DFT results

With r2SCAN+rVV10, we obtain for ZnInAsTe in R3m, No. 160 a density of 5.64 g/cm³, an energy above competing phases of 10 meV/atom and a cohesive energy of 2.91 eV/atom.

Calculations on electron transport in YbAgBi in P63mc, No. 186 with r2SCAN with spin–orbit coupling (remark: The undoped crystal's own electrons and holes change the coefficient by 10 μV/K or more up to 10²¹ per cm³ at 300 K, up to 10²¹ at 600 K and up to 10²¹ at 900 K, and the second set's often at heavier doping and lower temperature too. Those values hang on the overlap, and on giving electrons and holes the same relaxation time. r2SCAN can close a real gap) yield a highest power factor over relaxation time (300 K) of 17 ×10¹⁰ W/(m K² s), a highest power factor over relaxation time (600 K) of 51 ×10¹⁰ W/(m K² s) and a highest power factor over relaxation time (900 K) of 85 ×10¹⁰ W/(m K² s).

Calculations on Cu2CdSiTe4 in Aem2, No. 39 with DFT (r2SCAN) yield an onset of strong absorption (10 per μm) of 1.452 eV, a reflectance at 589 nm of 30.53 %, a refractive index at 589 nm of 3.292, an extinction coefficient at 589 nm of 0.731, a refractive index at 193 nm of 1.704 and an extinction coefficient at 193 nm of 2.125.

Calculations on GaS in R-3m with r2SCAN+rVV10 yield a lattice thermal conductivity along a at 300 K by the Boltzmann equation in r2SCAN of 33.02 W/(m K), a lattice thermal conductivity along b at 300 K by the Boltzmann equation in r2SCAN of 33.02 W/(m K), a lattice thermal conductivity along c at 300 K by the Boltzmann equation in r2SCAN of 2.70 W/(m K), a free path beyond which half of the heat is carried at 300 K by the Boltzmann equation in r2SCAN of 97.5 nm, a mean lattice thermal conductivity with one isotope of each element at 300 K by the Boltzmann equation in r2SCAN of 24.09 W/(m K) and a share of the heat-carrying phonons' scattering that is by four-phonon collisions at 300 K by the Boltzmann equation in r2SCAN of 10.8 %. In experiments on GaS (P63/mmc), the thermal conductivity is 10 W/(m K) (single crystal, in the basal plane, 295 K, steady-state heat flow).